DFT results

CsPaV2O7 (cesium protactinium vanadium oxide) [#123] by DFT-r2SCAN → conduction-band effective mass parallel to the ab plane 4.6 mₑ
Hf-Ni-Sn compound Hf5NiSn3 [#193] by DFT-r2SCAN → volume 20.3 Å³ per atom
Y-Mg-Pd-Cu compound Y3Mg3Pd2Cu [#189] by DFT-r2SCAN → free-carrier plasma frequency 3.68 eV, RMS Fermi velocity 3.83 ×10⁵ m/s, ρ0 × λ 15.5 ×10⁻¹⁶ Ω m², smallest principal plasma frequency 2.90 eV, largest principal plasma frequency 4.88 eV, product of bulk resistivity and mean free path (ρ0λ) along the optimal axis 8.77 ×10⁻¹⁶ Ω m²
Cu2CrF6 (copper chromium fluoride) [#58] by r2SCAN+U → local magnetic moment on Cu -0.43 Bohr magnetons, local magnetic moment on Cr 2.43 Bohr magnetons
Ge8SeTe7 [#160], Te_Ge, site 3a: 0 0 0.5 by r2SCAN+rVV10 with HSE06 band edges (remark: further charges may be stable) → 0–0 transition energy for hole capture starting from charge state 0 0.33 eV, E_rel (h⁺ capture at q = 0) 0.08 eV, luminescence peak if a centre of charge 0 captures a hole radiatively 0.25 eV, emission bandwidth at 300 K for hole capture by a center of charge 0 0.16 eV
ErBO3 [C2/c] by DFT-HSE06 (remark: 4f levels left out) → calculated band gap Eg 7.42 eV
Br2ClMo [#59] by r2SCAN+U+rVV10 → me* 1.70 mₑ
Fe3Ni7 [C2/m] by DFT-r2SCAN → partial DOS of Fe 3d states at EF per eV and Fe atom 0.40, partial DOS of Ni 3d states at EF per eV and Ni atom 0.56
Sr-Mg-Ag compound SrMg2Ag9 [#166] by DFT-r2SCAN → unit cell dimension a 5.602 Å, cell length c 27.01 Å
RbAgHgSe2 (rubidium silver mercury selenide) [#12] by r2SCAN+rVV10 → n(Se 4p) per atom summed over filled states 5.0, Se 4p-band center vs. VBM (occupied states) -2.50 eV
film of YCu5 on AlN(10-10) by DFT-r2SCAN → specific interface energy γi 1.23 J/m²
scandium chloride [#148] by r2SCAN+rVV10 → volume 25.6 Å³ per atom [lab value: volume = 26.11 Å³/atom (293 K, diffraction)]
Sc-Zr-Nb compound ScZr2Nb [#123] by DFT-r2SCAN → bulk modulus B 85 GPa
Cu4In3AlSe8 (copper indium aluminum selenide) [#1], hole-type charge carriers by HSE06 with spin–orbit coupling → S at carrier concentration 1e+18 cm⁻³ and T = 600 K 624 μV K⁻¹, S at carrier concentration 1e+19 cm⁻³ and T = 600 K 427 μV K⁻¹, S at carrier concentration 1e+20 cm⁻³ and T = 600 K 239 μV K⁻¹, S at carrier concentration 1e+21 cm⁻³ and T = 600 K 98 μV K⁻¹
Sr-Pt-Bi compound SrPtBi [#62] by r2SCAN+rVV10 → free-carrier plasma frequency 3.09 eV, RMS Fermi velocity 4.36 ×10⁵ m/s, ρ0 × λ 23.9 ×10⁻¹⁶ Ω m², smallest principal plasma frequency 2.51 eV, largest principal plasma frequency 3.93 eV, product of bulk resistivity and mean free path (ρ0λ) along the optimal axis 14.9 ×10⁻¹⁶ Ω m²
Cu2O9PbSe3 [#2] by DFT-r2SCAN → separation of the two highest valence bands in the VBM spin channel 0.05 eV
C8H15Cl3HgN2 [Cc] by DFT-HSE06 → calculated direct band gap 4.46 eV, calculated band gap with SOC 4.47 eV, calculated smallest direct gap including spin–orbit coupling (SOC) 4.47 eV
Zr2TaRu5Si2 (zirconium tantalum ruthenium silicide) [#127], As at infinite dilution by DFT-r2SCAN (remark: it replaces Si) → solution energy referenced to the solute chemical potential at saturation 1.10 eV, ΔV 3.5 Å³ per solute atom
Ba-Pd-Au compound Ba4PdAu2 [#12] by DFT-r2SCAN → DOS at EF with SOC 0.57 per eV per atom
HNPu [#216] by DFT-HSE06 → calculated band gap Eg 0.53 eV
IrO6PdTe [#163], V_O^0, oxygen-rich environment by DFT-r2SCAN → energy of formation 2.59 eV
CaAu4Zn2Al [R-3m] by DFT-r2SCAN → unscreened Drude plasma frequency ħω_p 6.63 eV, minimum unscreened plasma energy over polarizations 5.20 eV, lowest plasmon energy 11.58 eV, localised surface plasmon Q factor (−ε1/ε2) for 633 nm light 0.79, solar absorptivity of the opaque material 25 %, visible light transmittance of a 10 nm film 24 %
SrMoC (strontium molybdenum carbide) [#59] by DFT-r2SCAN → ρ_calc 4.83 g/cc, signed distance to the hull of all other phases (positive above) 52 meV/atom, cohesive energy of the solid 5.08 eV/atom, density of states at the Fermi level 0.45 per eV per atom
Hf2Pt2S3Se5 [Pm] by r2SCAN+rVV10 → me* 0.46 mₑ